## Mo₂W (space group No. 2), (010) biaxial strain, ε = +3%
PET-MAD-S 1.6 (machine-learned potential) results
volume: 16.4 Å³ per atom

## NpLa₃K₄S₈ (space group No. 166)
r2SCAN+rVV10 results
volume: 28.3 Å³ per atom

## TlMn₂AgTe₄ (space group No. 121)
MS0 results
volume: 32.3 Å³ per atom

## PtBaF (space group No. 166)
DFT (r2SCAN) results
volume: 23.1 Å³ per atom

## VScO₄ (space group No. 63)
DFT (r2SCAN) results
volume: 13.1 Å³ per atom
measured: VScO4 (I41/amd): volume = 11.79 Å³/atom (296 K, diffraction)

## YHAt₂ (space group No. 194)
rVV10 results
volume: 28.8 Å³ per atom

## Bi12MnO20 (space group I222)
DFT (r2SCAN) results
volume: 16.1 Å³ per atom
measured: Bi12MnO20 (I23): volume = 16.22 Å³/atom (293 K, diffraction)

## CaNbO3 (space group Pnma)
DFT-PBEsol results
volume: 12.1 Å³ per atom

## Ti3WN6 (space group P2/m)
DFT (r2SCAN) results
volume: 11.7 Å³ per atom

## D03 AlFe₃
PET-OMat-S (machine-learned potential) results
volume: 11.7 Å³ per atom

## Rb₃SbTe₄ (space group No. 161)
r2SCAN+rVV10 results
volume: 41.6 Å³ per atom

## SnAuMn₃Mg (space group No. 160)
DFT-PBEsol results
remark: not the ground state; doubtful
volume: 14.7 Å³ per atom

## ZnCuAgSc (space group No. 216)
LAK results
volume: 17.0 Å³ per atom

## GaBa (space group No. 63)
hybrid DFT (HSE06) results
volume: 35.7 Å³ per atom

## PbWS4 (space group P1)
rVV10 results
volume: 23.2 Å³ per atom

## RhZrGe (space group No. 62)
DFT (r2SCAN) results
volume: 16.7 Å³ per atom